FO4RhS (P-1, No. 2) was studied in r²SCAN, where its mean Bader charge (Rh) equals 1.62 e, its mean Bader charge (S) equals 4.07 e, its mean Bader charge (O) equals -1.28 e and its mean Bader charge (F) equals -0.57 e.
Within r²SCAN+D3, wurtzite-derived N3PZn2 is found to have a formation energy of -0.59 eV/atom.
Within HSE, Cl6Hg3S2Zr (P21/c, No. 14) is found to have a calculated band gap of 3.92 eV.
Ba3C3IrN3 (P63/m, No. 176) was studied in HSE06 with spin–orbit coupling, where its undoped Seebeck coefficient (a, 600 K) equals -797 μV/K, its undoped Seebeck coefficient (a, 900 K) equals -584 μV/K, its undoped Seebeck coefficient (c, 600 K) equals 316 μV/K and its undoped Seebeck coefficient (c, 900 K) equals 236 μV/K.
Experiment gives NbC (Fm-3m) a work function of 4.1 eV. Within r²SCAN, rock-salt niobium monocarbide(111) surface (Fm-3m, No. 225) (terminated by half a plane of Nb over C) is found to have a work function of 3.25 eV.
Within HSE, Ca2SrI6 (P-62m) is found to have a lowest optical phonon at the zone centre (negative if imaginary) of -83.27 cm⁻¹.
Cd3Se4TeZn2 (Imm2, No. 44) was studied in r²SCAN+rVV10, where its bulk modulus equals 55 GPa.
Within r²SCAN+rVV10 with HSE06 band edges, I on Se's site in InSbSe (Cm) (site 2a at 0.89 0 0.22) (remark: further charges may be stable) is found to have a zero phonon line (hole capture at charge -1) of 1.22 eV, a relaxation energy (hole capture at charge -1) of 0.27 eV, a mean phonon energy (hole capture at charge -1) of 10 meV, a lower bound on the Huang Rhys factor (hole capture at charge -1) of 27.8, a classical barrier to nonradiative capture (hole capture at charge -1) of 0.86 eV and an emission peak if radiative (hole capture at charge -1) of 0.95 eV.
NiP2RuSr (I-4m2, No. 119) was studied in r²SCAN, where its states at the Fermi level per eV per atom of its element (Sr 4d) equals 0.42, its states at the Fermi level per eV per atom of its element (Ni 3d) equals 0.55, its states at the Fermi level per eV per atom of its element (Ru 4d) equals 0.81 and its states at the Fermi level per eV per atom of its element (P 3p) equals 0.36.
Within HSE06 with spin–orbit coupling, the SiGe (3.125% Ge)/SiGe (9.375% Ge) interface on Si(001) is found to have an electron barrier from the first layer into the second of 0.0169 eV, a hole barrier from the first layer into the second of -0.0680 eV, a calculated first layer's gap of 1.10 eV and a calculated second layer's gap of 1.05 eV.
A Na(i) center in amorphous Te33.33O66.67 (averaged over sites) was studied in HSE (remark: this method missed its lab check; a learned potential made the glass; only 2 of 6 sites gave a value), where its vertical level above valence band (charge 0 to +1) equals 0.72 eV and its vertical level below conduction band (charge 0 to +1) equals 3.22 eV.
Within HSE, Ba3In2O9Pa (P-3m1, No. 164) is found to have a calculated gap of one spin of 5.11 eV.
Within HSE, a random alloy of AgIn0.9Al0.1O2 (R-3m, No. 166) is found to have a calculated band gap of 1.70 eV.
Measurements on F6PdRb2 (Fm-3m) find a volume of 17.48 Å³/atom (diffraction). Within r²SCAN, F6PdRb2 (Fm-3m, No. 225) is found to have a volume of 17.3 Å³/atom.
IrMn3Nb2 (C2/m, No. 12) was studied in r²SCAN, where its states at the Fermi level per eV per atom of its element (Nb 4d) equals 1.23, its states at the Fermi level per eV per atom of its element (Mn 3d) equals 0.63 and its states at the Fermi level per eV per atom of its element (Ir 5d) equals 0.38.
Within r²SCAN, LiCuIn2S4 (I-4) is found to have a distance to the next valence band of 0.00 eV.
AuC2Nb4Se (P-6m2, No. 187) was studied in r²SCAN, where its states at the Fermi level equals 0.46 per eV per atom.
Within r²SCAN+rVV10, InSe3TlZn (P21/m, No. 11) is found to have an electrons per atom (filled shells, Tl 6s) of 1.9, a band centre from the valence band top (filled shells, Tl 6s) of -4.47 eV, an electrons per atom (filled shells, Tl 6p) of 0.9, an electrons per atom (filled shells, Zn 3d) of 10, a band centre from the valence band top (filled shells, Zn 3d) of -6.68 eV and an electrons per atom (filled shells, In 5s) of 1.0.
A Cl(O) center in CaWO4 (calcium tungstate) (I41/a, No. 88) was studied in r²SCAN with HSE06 band edges (remark: further charges may be stable), where its zero phonon line (hole capture at charge 0) equals 3.78 eV, its relaxation energy (hole capture at charge 0) equals 0.79 eV, its mean phonon energy (hole capture at charge 0) equals 84 meV, its lower bound on the Huang Rhys factor (hole capture at charge 0) equals 9.4 and its emission peak if radiative (hole capture at charge 0) equals 2.99 eV.
NiV4 (C2/m, No. 12) (keeping the V4Rh lattice) was studied in r²SCAN, where its lowest optical phonon at the zone centre (negative if imaginary) equals 134.3 cm⁻¹.
Within r²SCAN, Fr3GeF7 (P4/mbm) is found to have a nearest neighbours (Ge–F) of 1.80 Å and a nearest neighbours (Fr–F) of 3.09 Å.
Within r²SCAN+rVV10, the (001) surface of GaOF (Pmmn) is found to have a surface semilocal ionisation energy of 8.52 eV and a surface semilocal electron affinity of 4.62 eV.
1L PtS2 on a NiSi2 (111) electrode was studied in r²SCAN+rVV10, where its unrelaxed work of separation equals 0.662 J/m², its spacing equals 2.353 Å, its work function of the contact equals 4.483 eV and its change of vacuum level on adding the sheet equals 0.653 eV.
Within r²SCAN, Bi4MgO28P8 (P1, No. 1) is found to have an electron mass (at 5° from the normal to the bc plane) of 31 m_e and an electron mass (at 5° from b) of 45 m_e.
Within r²SCAN+rVV10, Cl6GaNaSn2 (R3, No. 146) is found to have an energy above hull of 107 meV/atom, a cohesive energy of 3.17 eV/atom, a density of 3.19 g/cm³ and a formation energy with spin-orbit coupling of -1.266 eV/atom.
Within HSE, a La(Ga) center in amorphous Ga40O60 (remark: this method missed its lab check; a learned potential made the glass; only 3 of 6 sites gave a value) is found to have a standard deviation over sites of the vertical level above valence band (charge +1 to 0) of 0.41 eV.
Within r²SCAN, CuGaGe2La (I-4m2, No. 119) is found to have a density of 7.12 g/cm³.
Within DD-r²SCANH+SOC, Ge2O8TaY (I-4m2, No. 119) is found to have a calculated smallest direct gap of 6.531 eV.
Within r²SCAN, Ca(PF6)F (P-1) (at 300 K) is found to have a frequency below which heat is carried in 100 nm grains (50%) of 65 cm-1 and a frequency below which heat is carried in 100 nm grains (90%) of 337 cm-1.
PtSb4Zr2 (P21/m, No. 11) was studied in r²SCAN+rVV10, where its volume equals 22.7 Å³/atom.
A Li(Mg) center in Ba2F10Mg3 (C2/m, No. 12) (crystallographic site 4i, (x, y, z) = (0.32, 0, 0.98)) was studied in DD-RSH-CAM (remark: further charges may be stable), where its transition level above valence band (+1/0) equals 0.60 eV, its transition level below conduction band (+1/0) equals 12.80 eV, its transition level above valence band (0/-1) equals 4.11 eV and its transition level below conduction band (0/-1) equals 9.30 eV.
AsPS2Y4 (P2/m, No. 10) was studied in r²SCAN, where its field gradient Vzz (As) equals 1.35 ×10²¹ V/m², its field gradient's asymmetry (As) equals 0.21, its quadrupole coupling size (As) equals 10.1 MHz, its highest NQR line (As) equals 5.11 MHz, its field gradient Vzz (P) equals 0.65 ×10²¹ V/m² and its field gradient's asymmetry (P) equals 0.20.